Calculated properties

Cu$_{2}$LuO$_{4}$Sc [P$\bar{3}$m1, trigonal] / r2SCAN / theoretical energy gap 2.7 eV
Na$_{2}$O$_{5}$Te$_{2}$ [C2/c, monoclinic] / r²SCAN+rVV10 / theoretical energy gap 3.3 eV
cubic BaO$_{3}$Sn, under an applied pressure of 20 GPa / PW91 / theoretical energy gap 2.2 eV [experimental value: BaO3Sn (cubic perovskite, Pm-3m) at ambient pressure: band gap = 2.97 eV (single crystal, 300 K, STEM-EELS)]
tetragonal BaC2 [I4/mmm] / HSE06 / theoretical energy gap 2.9 eV
zinc-blende BeSe [F-43m], +1.5% uniaxial strain along [111] / GW (G₀W₀@PBE) / theoretical energy gap 3.7 eV [experimental value: unstrained BeSe (adamantine, F-43m): band gap = 4.3 eV (300 K)]
F$_{6}$HfSr [R$\bar{3}$m, rhombohedral] / DD-r²SCANH with spin-orbit coupling / theoretical energy gap 12.3 eV
rhombohedral KNbO3 [R3m] / HSE06@PBE / theoretical energy gap 4.0 eV
Co$_{2}$KS$_{4}$Sc [P$\bar{3}$m1, trigonal] / r²SCAN+rVV10 / theoretical energy gap 0.9 eV
Ge$_{2}$TaTi [P4mm, tetragonal] / PBEsol / theoretical energy gap 0.0 eV
F$_{2}$Sr [Fm$\bar{3}$m, cubic], fixed HgF$_{2}$ cell / PBEsol / theoretical energy gap 7.5 eV
ScZnInO4 [R3m], +3% biaxial strain in the (0001) plane / PBEsol / theoretical energy gap 1.6 eV
AgCl$_{2}$Na [P4/mmm, tetragonal], (110) facet, film thickness 8.3 Å / HSE06@PBE / theoretical energy gap 3.0 eV
Al$_{2}$GaIn$_{2}$P$_{5}$ [Cm, monoclinic], +2.25% biaxial strain in (100), no Poisson relaxation / optB88-vdW / theoretical energy gap 1.5 eV
O$_{7}$P$_{4}$S [Cm, monoclinic] / HSE06 / theoretical energy gap 5.2 eV
β-F$_{2}$Sn / HSE06 / theoretical energy gap 4.3 eV
PbPdTl [Cmce, orthorhombic] / r2SCAN / theoretical energy gap 0.0 eV
BMg [P6$_{3}$/mmc, hexagonal] / r²SCAN+rVV10 / theoretical energy gap 0.0 eV
Na3As-type Na$_{3}$Sb, +2% biaxial strain in (0001), no Poisson relaxation / PBEsol / theoretical energy gap 0.4 eV [experimental value: Na3Sb (hexagonal, P63/mmc): band gap = 1.1 eV (n-type photocathode)]
Ga$_{3}$N$_{2}$Sb [I$\bar{4}$m2, tetragonal] / HSE06 / theoretical energy gap 0.0 eV
delafossite LaCuO2 [R-3m] / r2SCAN / theoretical energy gap 2.7 eV
As$_{2}$H$_{4}$KNa [C2/c, monoclinic] / DD-r²SCANH with spin-orbit coupling / theoretical energy gap 4.0 eV
RbBiF6 [P42/m] / PBE0 / theoretical energy gap 6.5 eV
B1 AgBr, under an applied pressure of 6 GPa / HSE06 / theoretical energy gap 1.9 eV [experimental value: AgBr (rock-salt, Fm-3m) at ambient pressure: band gap = 2.7 eV]
AcFe$_{2}$Si$_{2}$ [I4/mmm, tetragonal] / r2SCAN / theoretical energy gap 0.0 eV
As$_{2}$GaIn$_{2}$N [Imm2, orthorhombic], (010)-plane biaxial strain: +2.4% / PBE / theoretical energy gap 0.0 eV
ClF [P2$_{1}$/c, monoclinic] / r²SCAN+rVV10 / theoretical energy gap 2.4 eV
CaAl2C2 [P-3m1] / PBE / theoretical energy gap 0.8 eV
ordered CdSe$_{0.25}$Te$_{0.75}$ [P$\bar{4}$m2, tetragonal] / PBEsol0 / theoretical energy gap 1.9 eV
LuPdSn [P$\bar{6}$2m, hexagonal] / r2SCAN / theoretical energy gap 0.0 eV
monoclinic KClO3 [P21/m] / HSE06 / theoretical energy gap 7.1 eV [experimental value: band gap = 8.0 eV (reflection and photoemission yield spectra)]
zinc-blende GaP [F$\bar{4}$3m, cubic], under an applied pressure of 0.5 GPa / GW (G₀W₀@PBEsol) / theoretical energy gap 2.0 eV [experimental value: GaP (zinc-blende, F-43m) at ambient pressure: band gap = 2.3 eV (indirect)]
NiSiP2 [P-4m2] / r2SCAN / theoretical energy gap 0.0 eV